Simulation summary

| formula | symmetry | system | measured | method | remark | result |
|---|---|---|---|---|---|---|
| ordered Hf0.375Zr0.625N | P-1, no. 2 | C substitutional on N (CN) (site 2 of 4), 1 in 16 | - | N12 | - | DOS near E_F (about ±0.4 eV) 0.311 states/eV per atom |
| CrTiTaC3 | Cm, no. 8 | neutral Ta vacancy (VTa) (site 1 of 2), 24-atom cell | - | HSE06 hybrid DFT | - | DOS near E_F (about ±0.4 eV) 0.230 states/eV per atom; spin polarization near E_F -13.99 %; net μ_spin per cell 0.121 μ_B; largest on-site spin moment 1.810 μ_B |
| ordered Co3NiSi0.5Ge1.5 | P3m1, no. 156 | - | - | DFT-LDA | - | DOS near E_F (about ±0.4 eV) 0.988 states/eV per atom; largest on-site spin moment 0.001 μ_B |
| FeRh4Si2 | R-3m | Cr substituting for Fe, 1 in 4 | - | r2SCAN meta-GGA | - | DOS near E_F (about ±0.4 eV) 0.368 states/eV per atom; spin polarization near E_F 4.10 %; net μ_spin per cell 15.41 μ_B; largest on-site spin moment 3.329 μ_B |
| Mo2PtAl9 | R3, no. 146 | Zn substitutional on Al (ZnAl) (site 3 of 5), 1 in 36 | - | GGA-PBEsol | - | DOS near E_F (about ±0.4 eV) 0.414 states/eV per atom |
| Co6IrGe4 | P3m1, no. 156 | - | - | HSE06 hybrid DFT | - | DOS near E_F (about ±0.4 eV) 0.299 states/eV per atom; spin polarization near E_F -23.60 %; largest on-site spin moment 2.281 μ_B |
| Ti2PtSi2 | C2/m, no. 12 | - | - | HSE06 hybrid DFT | - | DOS near E_F (about ±0.4 eV) 0.498 states/eV per atom; highest Gamma-point phonon wavenumber of the calculated cell 533.8 cm⁻¹ |
| CTe2 | Pa-3, no. 205 | - | - | MS-PBEl | - | DOS near E_F (about ±0.4 eV) 0.499 states/eV per atom |
| Sr6Ru3O14 | P3, no. 143 | - | - | v2-sregTM | not the ground state | DOS near E_F (about ±0.4 eV) 0.265 states/eV per atom; spin polarization near E_F -75.64 %; largest on-site spin moment 1.891 μ_B |
| WIrNiSi3 | Pmm2, no. 25 | - | - | HSE06 hybrid DFT | - | DOS near E_F (about ±0.4 eV) 0.417 states/eV per atom |
| NbCo3Al2 | P4/mmm, no. 123 | Ga substitutional on Al (GaAl), 1 in 8 | - | HSE12s | - | DOS near E_F (about ±0.4 eV) 0.354 states/eV per atom |
| CoPtNi3Al5 | P4mm, no. 99 | Hg substitutional on Al (HgAl) (site 5 of 5), 1 in 20 | - | r2SCAN meta-GGA | - | DOS near E_F (about ±0.4 eV) 0.452 states/eV per atom |
| Mg2La | P6_3/mmc, no. 194 | Cd substitutional on Mg (CdMg) (site 1 of 2), 1 in 24 | - | GGA-PBEsol | - | DOS near E_F (about ±0.4 eV) 1.074 states/eV per atom |
| MnFe2Cd | P4/mmm, no. 123 | Mo substitutional on Mn (MoMn), 1 in 8 | - | GGA-PBEsol | doubtful | DOS near E_F (about ±0.4 eV) 1.076 states/eV per atom; spin polarization near E_F -26.29 %; net μ_spin per cell 58.92 μ_B; largest on-site spin moment 3.225 μ_B |
| La6CuNi3 | Amm2, no. 38 | - | - | r2SCAN meta-GGA | - | DOS near E_F (about ±0.4 eV) 1.043 states/eV per atom; highest Gamma-point phonon wavenumber of the calculated cell 118.4 cm⁻¹ |
| fct FePt | - | - | ordered moment = 2.8 μB (for Fe, by neutron diffraction, on a bulk sample) | BEEF-vdW | - | DOS near E_F (about ±0.4 eV) 0.749 states/eV per atom; spin polarization near E_F -49.43 %; largest on-site spin moment 2.981 μ_B |
| CoCuPt2NiAl5 | Amm2, no. 38 | - | - | HSE12 | - | DOS near E_F (about ±0.4 eV) 0.203 states/eV per atom; spin polarization near E_F -3.01 %; largest on-site spin moment 1.635 μ_B |
| WN | P6_3mc, no. 186 | - | - | r2SCAN meta-GGA | - | DOS near E_F (about ±0.4 eV) 0.358 states/eV per atom |
| Ca2Ag5Zn5 | Pmmm, no. 47 | neutral Ca vacancy (VCa) (next to 6 Ag and 12 Zn), 24-atom cell | - | GGA-PBEsol | - | DOS near E_F (about ±0.4 eV) 0.422 states/eV per atom |
| MoAl5 | P6322 | In substituting for Mo, 1 in 8 | - | r2SCAN+SOC | - | DOS near E_F (about ±0.4 eV) 0.275 states/eV per atom |
| Sc6BiO12 | R-3 | - | - | rMS-RPBEl | - | DOS near E_F (about ±0.4 eV) 0.583 states/eV per atom |
| ordered La3Ga0.75Al0.25 | P4/mmm, no. 123 | - | - | HSE12+SOC | - | DOS near E_F (about ±0.4 eV) 0.895 states/eV per atom |
| MgAuAl | F-43m, no. 216 | - | - | optB88-vdW | - | DOS near E_F (about ±0.4 eV) 0.393 states/eV per atom |
| TaTi7N4 | C2/m, no. 12 | far pair | - | r2SCAN meta-GGA | - | DOS near E_F (about ±0.4 eV) 0.458 states/eV per atom |
| Sc4SnSiO4 | Cmmm | - | - | optB86b-vdW | - | DOS near E_F (about ±0.4 eV) 0.195 states/eV per atom |
| CaPd2Ga3 | P6/mmm, no. 191 | - | - | rev-vdW-DF2 | - | DOS near E_F (about ±0.4 eV) 0.432 states/eV per atom |
| ordered Ta2.5Nb2.5W | C2/m, no. 12 | Zr substitutional on Ta (ZrTa) (next to 6 Nb, 6 Ta and 2 W), 1 in 15 | - | r2SCAN meta-GGA | - | DOS near E_F (about ±0.4 eV) 1.128 states/eV per atom |
| Gd2CuPtAl8Ge4 | C2/m, no. 12 | - | - | HSEsol | - | DOS near E_F (about ±0.4 eV) 0.160 states/eV per atom; spin polarization near E_F 10.56 %; largest on-site spin moment 7.113 μ_B |
| BaMg6Zn4 | P-6m2, no. 187 | - | - | DFT-LDA | doubtful | DOS near E_F (about ±0.4 eV) 0.409 states/eV per atom |
| Ni2AuGa | P4/mmm | neutral Au vacancy, 32-atom cell | - | r2SCAN+rVV10 | - | DOS near E_F (about ±0.4 eV) 0.717 states/eV per atom |
| HfZrTiN3 | P2/m, no. 10 | - | - | r2SCAN meta-GGA | - | DOS near E_F (about ±0.4 eV) 0.341 states/eV per atom |
| La2PdCu3Al4 | C222 | Ag substituting for Cu (4-fold site), 1 in 9 | - | vdW-DF-cx | - | DOS near E_F (about ±0.4 eV) 0.656 states/eV per atom |